First-principles data

Co2Ni3Zn5 (space group Cmmm); r2SCAN; density: 8.74 g/cm³; energy above competing phases: 43 meV/atom; cohesive energy: 3.22 eV/atom; states at Fermi level: 0.28 per eV per atom
H6 K2 Nb1 (space group No. 189); r2SCAN; largest atomic moment: 0.33 μB; magnetisation: 0.00 T; lead of parallel spins over the best other order: -22 meV per magnetic atom
ordered Ta0.5Nb0.5P (space group No. 123); PET-OMAD-S (machine-learned potential); lowest optical phonon at the zone centre (negative if imaginary): -189.4 cm⁻¹
LiBF4 (space group P-42m); r2SCAN+rVV10; shear modulus: 9 GPa; Young's modulus: 25 GPa
D022 NbAl3, -1% [110] uniaxial strain; PBEsol (remark: doubtful); electron-phonon coupling constant λ: 0.066; electrons' mean free path at 300 K: 44.19 nm
CaCdSn (space group Pnma); PBE; net magnetic moment: 0.00 μB/atom
K1 Li1 Mg1 Sn1 (space group No. 216); HSE06; calculated band gap: 0.00 eV
B1 Ba2 O6 Ru1 (space group No. 113); r2SCAN; volume: 13.1 Å³/atom
Al3 Pt5 (space group No. 55); r2SCAN, from the Fermi surface; mean plasma frequency: 3.65 eV
Hg2Nb2O7 (space group Ima2); r2SCAN; electronic permittivity: 6.57; lowest optical vibration at Γ: -10 cm⁻¹; highest vibration at Γ, with the longitudinal shift: 884 cm⁻¹
rocksalt SrO, +2% strain along [001], no Poisson relaxation; GW (G0W0 from PBE); calculated band gap: 4.90 eV; vs measured: unstrained SrO (Fm-3m): band gap = 5.7 eV
Ag1 Ba1 Cu1 Te2 (space group No. 62); HSE06; calculated least direct gap: 1.60 eV
As3 Cd4 K1 (space group No. 166); HSE06; calculated least direct gap: 0.08 eV
Sn2GeSi (space group P-4m2), +3% uniaxial strain along [001]; MS2; volume: 28.1 Å³/atom
B6 Li4 O12 Ti11 (space group No. 11); r2SCAN; volume: 8.9 Å³/atom
LaRuSiH (space group P4/nmm); PBEsol; resistivity at 300 K of a square wire 8 nm wide: 81.7 μΩ cm
Ac1 Se1 Te1 (space group No. 129); r2SCAN; least plasma energy over polarisations: 0.65 eV; share of sunlight that a flat surface absorbs: 48 %; reflectance at 633 nm: 60 %; plasmonic quality −ε1/ε2 at 633 nm: 0.00; contrast of the reflectance between polarisations at 633 nm: 51 points
Mn2PN3 (space group Cmc21); HSE06; calculated least direct gap: 3.80 eV
Co1 Ni1 Si4 (space group No. 123); PBE; formation energy: -0.45 eV/atom
NaCl-type CaSe; PBEsol; mean lattice thermal conductivity at 300 K: 15.15 W/(m K); mean lattice thermal conductivity at 300 K with a single isotope of each element: 16.48 W/(m K)
Bi1 I1 Te1 (space group No. 164); r2SCAN+rVV10; calculated least direct gap: 1.15 eV
Au4 K1 La1 O8 (space group No. 82); MACE-MPA-0+D3(BJ) (machine-learned potential); lowest optical phonon at the zone centre (negative if imaginary): 91.03 cm⁻¹
Ga4SeTe5 (space group Cm), at 4 GPa; vdW-DF2; volume: 29.3 Å³/atom
alpha-Si3N4 (space group P31c), +1.5% biaxial strain in the (0001) plane, other dimensions held; HSE06@PBE; calculated smallest direct gap: 5.930 eV; vs measured: unstrained Si3N4 (P31c): optical gap = 5.6 eV (powder, diffuse reflectance edge)
Ca2 N2 Sr1 (space group No. 164); r2SCAN; density: 3.52 g/cm³; energy above competing phases: 37 meV/atom; cohesive energy: 3.93 eV/atom
AgNiOsO4 (space group P2/m); r2SCAN+U; net magnetic moment: 0.14 μB/atom
β-SiC, biaxially strained by -3.6% in the (001) plane, cell otherwise fixed; PBEsol; energy relative to the unstrained cell: 48.24 meV/atom; mean in-plane stress, positive in tension: -21.98 GPa
Ni2 P2 Tm1 (space group No. 139); r2SCAN; volume: 13.6 Å³/atom
Al6 Co1(001) slab (space group No. 12), 6.3 Å thick; optB88-vdW (remark: doubtful: it includes the strain energy of another functional's geometry); surface energy: 0.87 J/m2
layered LiRhO2 (space group R-3m); SCAN; calculated smallest direct gap: 2.105 eV
Ta5Ga3 (space group I4/mcm); r2SCAN; density: 13.94 g/cm³; energy above competing phases: 14 meV/atom; cohesive energy: 6.37 eV/atom; states at Fermi level: 0.54 per eV per atom
rhombohedral LaGaO3 (space group R-3c); HSE06; formation energy: -2.79 eV/atom